r2SCAN gives the Ni 2p core level of MgNi$_2$Bi$_4$ in Cmcm, No. 63 (reference: NiAl, in space group 221) a binding energy relative to the Fermi level of 852.50 eV, a BE shift of -0.30 eV, an initial-state core-level shift of -0.21 eV and a screening correction to the initial-state core-level shift of -0.09 eV.
vdW-DF2 gives yttrium iron garnet (Y$_3$Fe$_5$O$_{12}$) an average volume per atom of 12.6 Å^3/atom. In the lab, it shows a volume of 11.79 Å³/atom (diffraction).
r2SCAN predicts that Rb$_2$Cd$_2$O$_3$ in P2$_1$/c, No. 14 has an energy above hull (E$_{hull}$) of 0.0 meV/atom, a cohesive energy of the solid of 2.99 eV/atom and a mass density of 5.42 g/cm^3.
r²SCANh predicts that Ta$_2$NiS$_5$ in Cmcm, No. 63 has a computed band-gap energy of 0.57 eV. Measurements on Ta2NiS5 (Cmcm) find an optical gap of 0.27 eV (for direct transitions, at an unstated temperature, by infrared spectroscopy, on a single crystal).
r2SCAN predicts that NiPdPt$_4$ in P4/mmm, No. 123 has a Ni 3d projected DOS at the Fermi level (states/eV per Ni atom) of 0.82, a Pd 4d projected DOS at the Fermi level (states/eV per Pd atom) of 1.36 and a Pt 5d projected DOS at the Fermi level (states/eV per Pt atom) of 0.96.
r²SCAN+rVV10 predicts that Sn3IrS8 in C2/m has an occupied S 3p band center relative to the Fermi level of -2.65 eV.
r²SCAN with HSE06 band edges predicts that interstitial In in SrIn2O4 in Pnma (in the growth that favours it most) (remark: further charges may be stable) has a formation energy at the VBM for charge state +3 of -2.55 eV and a formation energy at the VBM for charge state +1 of 2.81 eV.
HSE06 + spin-orbit coupling gives hole transport in In$_2$Te$_2$Se in I4$_1$md, No. 109 a maximum S²σ/τ at 300 K of 12 ×10¹⁰ W/(m K² s), a maximum S²σ/τ at 600 K of 34 ×10¹⁰ W/(m K² s) and a maximum S²σ/τ at 900 K of 51 ×10¹⁰ W/(m K² s).
r2SCAN predicts that fluorite-type SiO$_2$ has an average volume per atom of 7.7 Å^3/atom. In the lab, SiO2 (P3221) shows a volume of 12.56 Å³/atom (diffraction).
r²SCAN + spin-orbit coupling predicts that RbBa$_2$V$_2$F$_{11}$ in I4/mmm, No. 139 has an orbital magnetic moment of vanadium with spins along c of -0.002 μB and an orbital moment μ$_L$ of V for b-axis magnetisation of -0.042 μB.
PBEsol gives Ba$_2$Mg$_2$SiGe in Pmc2$_1$, No. 26 an average volume per atom of 27.0 Å^3/atom.
HSE06 predicts that TlLaSe2 in R-3m has a computed min. direct gap of 2.67 eV, a computed E$_{gap}$ with SO coupling of 2.05 eV and a computed SOC-corrected minimum direct gap of 2.50 eV.
r²SCAN+rVV10 predicts that C$_{14}$H$_{10}$CuN$_6$O$_4$ in Cc, No. 9 has an average volume per atom of 10.7 Å^3/atom.
r2SCAN gives Cr3Ir in Pm-3n a formation energy of -0.04 eV/atom.
r2SCAN gives MgIn$_2$F$_4$ in C2/c, No. 15 a shear modulus G of 10.9 GPa, a Young's modulus E of 28.2 GPa, a Poisson's ratio (μ) of 0.30, a mass density of 4.71 g/cm^3, a modulus of hydrostatic compression of 21.5 GPa and a universal elastic anisotropy (A$_U$) of 16.
r²SCAN+rVV10 predicts that β-Cd(OH)$_2$ has a single-crystal elastic constant C11 of 122 GPa, a single-crystal elastic constant C12 of 60.6 GPa, a single-crystal elastic constant C13 of 29.1 GPa, a single-crystal elastic constant C33 of 62.1 GPa, a single-crystal elastic constant C44 of 21.9 GPa and a single-crystal elastic constant C14 of -2.0 GPa.